First-principles data

- platinum monosulfide in P42/mmc: r²SCAN r2SCAN high-frequency relative permittivity 12.94
- HgScAsI2 in R3m: r²SCAN+rVV10 ρ 6.25 g/cc, cohesive energy per atom 2.93 eV per atom
- W3Mo4Mn in Im-3m: r²SCAN mean atomic volume 15 Å³ per atom
- Ba2Bi2O5 in P21/c: r²SCAN ρ 7.56 g/cc, cohesive energy per atom 4.63 eV per atom
- Zn2SeIBr in Imm2: HSE06+D3 enthalpy of formation -0.8 eV per atom
- Pr3InO in Pm-3m: PBEsol, Reuss's bound at 300 K Reuss lower bound on the bulk modulus at T = 300 K from GGA-PBEsol 76 GPa
- GeO2 grown in a hydrogen ambient (10^0 bar, 1000 °C, anion share 1) with Ga at a doping level of 10^15 cm⁻³ and given a post-growth anneal at 1000 °C: VASP (PBEsol with hybrid band edges) (remark: hydrogen from H2 or its compound with the anion, whichever gives it the lower chemical potential) acceptor energy level 0.178 eV
- LaAgSe2 in P212121: HSE06 calculated smallest valence-to-conduction band gap at the same k-point 2.437 eV
- GaAlO3 in Cm, (100)-plane biaxial strain: -2.4%, cell clamped out of plane: PBE0@PBE calculated smallest valence-to-conduction band gap at the same k-point 6.339 eV [experimental value: GaAlO3 (alloy, R-3c): band gap 6.45 eV (film, XPS energy-loss onset)]
- AlB2-type NbB2 in P6/mmm, -1% uniaxial strain along [11-20]: PET-MAD-S 1.6 (machine-learned potential) E_strain 1.135 meV atom⁻¹, uniaxial stress (+ tensile, − compressive) -3.855 GPa
- Ga2AlAs3 in I-4m2, +2.25% uniaxial deformation along [100]: PBEsol (remark: doubtful) lattice thermal conductivity in the c direction at 300 K 20.84 W m-1 K-1
- AgSn2 in Fm-3m: PBE enthalpy of formation 0.1 eV per atom
- EuPdGaSn in Cmc21: r²SCAN shear modulus 27 GPa, Young modulus 69 GPa
- SrBeF4 in I41/a: PBE ρ 3.74 g/cc, cohesive energy per atom 5.27 eV per atom
- BaAgSb in P63/mmc: r²SCAN+rVV10 lowest optical phonon frequency 58 1/cm, highest phonon frequency at Γ with the non-analytical term correction 159 1/cm, frequency ω for in-phase motion of barium and its periodic copies 83 1/cm
- Cs3CdCl5 in I4/mcm: r²SCAN+rVV10 mean atomic volume 34 Å³ per atom
- rubidium tetrafluoroaluminate in I4/mcm: r²SCAN ρ 3.81 g/cc, cohesive energy per atom 4.96 eV per atom
- cubic boron monoarsenide in F-43m, (001)-plane biaxial strain: +3%: HSE06 calculated smallest valence-to-conduction band gap at the same k-point 3.633 eV [experimental value: unstrained BAs (F-43m): smallest direct gap 4.12 eV (298 K, ellipsometry)]
- ScTiRe2 in Fm-3m: PBE ρ 12.02 g/cc, ΔE vs. competing phases 256 meV atom⁻¹, cohesive energy per atom 6.33 eV per atom, D(EF) 1.05 per eV per atom
- SbHCO in Pmn21: r²SCAN enthalpy of formation 0.1 eV per atom
- strontium in Fm-3m: PBEsol arithmetic mean of the Voigt and Reuss shear moduli 6.43 GPa, aggregate Young's modulus Y (VRH) 16.48 GPa, elastic constant C11 15.94 GPa, elastic constant C12 10.96 GPa, elastic constant C44 11.88 GPa, VRH Poisson's ratio 0.282 [experimental value: shear modulus 6.08 GPa (fcc, 298 K, annealed), Young's modulus 15.7 GPa (fcc, 300 K, annealed), C11 14.7 GPa (single crystal, 298 K), C12 9.9 GPa (single crystal, 298 K), C44 9.9 GPa (from measured phonon spectra), Poisson's ratio 0.28 (α (A1), 298 K)]
- sphalerite zinc(II) selenide, (001)-plane biaxial strain: +2.4%, cell clamped out of plane: PBEsol (remark: without LO-TO splitting) highest optical phonon frequency at Γ 192 1/cm [experimental value: unstrained ZnSe (zinc blende, F-43m): highest zone-centre phonon 205 cm⁻¹ (powder, 300 K, Raman scattering)]
- MgPdPb in F-43m: r²SCAN plasma energy (minimum over polarisation directions) 7.05 eV, flat-surface solar absorptance 26 %, −ε1/ε2 at 532 nm 1.07, optical reflectivity at a wavelength of 532 nm 55 %, daylight transmittance at a film thickness of 10 nm 65 %
- Mg-doped CuGaO2 (10^20.7 cm⁻³) grown at 1100 °C with an anion share of 0.65 and a Cu share of 1: our DFT code (r²SCAN) (remark: a lower limit) log10 of the solid solubility limit in atoms/cm³ 21.50